According to r2SCAN+rVV10, monoclinic Sr2TaN3 in C2/c, no. 15 has a bulk modulus B of 81 GPa.
According to PBEsol+D3, cubic antiperovskite Ca3GeO in Pm-3m, no. 221 has a bulk modulus B of 68 GPa.
At the DFT-LDA level, tetragonal ordered Cs0.5Rb0.5H in P4/mmm, no. 123 shows a bulk modulus B of 13 GPa.
At the DFT (PBE) level, Ruddlesden-Popper Sr3Mn2O7 shows a bulk modulus B of 137 GPa.
According to DFT (r2SCAN), tetragonal ordered Cs0.5Rb0.5N3 in P4/mbm, no. 127 has a bulk modulus B of 19 GPa.
According to PET-OMat-S (machine-learned potential), tetragonal In2BP3 in I-4m2, no. 119 has a bulk modulus B of 79 GPa.
According to DFT (PBE), cubic cadmium oxide in Fm-3m, no. 225 has a bulk modulus B of 132 GPa. When it is measured, the bulk modulus is 147 GPa (powder, high-pressure X-ray diffraction).
At the PET-OMAD-S (machine-learned potential) level, rock-salt TiC in Fm-3m (at 3 GPa) shows a bulk modulus B of 291 GPa. In experiments on TiC (rock-salt, Fm-3m) at ambient pressure, the bulk modulus is 242 GPa.
According to DFT (PBEsol), CdSnSSe in R3m has a bulk modulus B of 66 GPa.
According to MACE-MPA-0 (machine-learned potential), TiTaAl2 in P4/mmm has a bulk modulus B of 152 GPa.
At the DFT (PBE) level, tetragonal TmScPt6B2 in P4mm, no. 99 shows a bulk modulus B of 178 GPa.
According to PET-OMat-S (machine-learned potential), monoclinic ordered MnAs0.5P0.5 in P21/c, no. 14 (2 + 2 superlattice) has a bulk modulus B of 156 GPa.
According to PBE+D3(BJ), 1T-tin disulfide (-0.75% biaxial strain in the (0001) plane) has a bulk modulus B of 37 GPa. Measurements on SnS2 (berndtite, P-3m1) find a bulk modulus of 29 GPa (single crystal, linear P-V fit to 5 GPa, static compression).
According to DFT (PBEsol), LaBi3 in Pm-3m has a bulk modulus B of 59 GPa.
At the DFT (r2SCAN) level, NiBe3 in Fm-3m shows a bulk modulus B of 160 GPa.
At the DFT (r2SCAN) level, orthorhombic ReNiOs in Ama2, no. 40 shows a bulk modulus B of 359 GPa.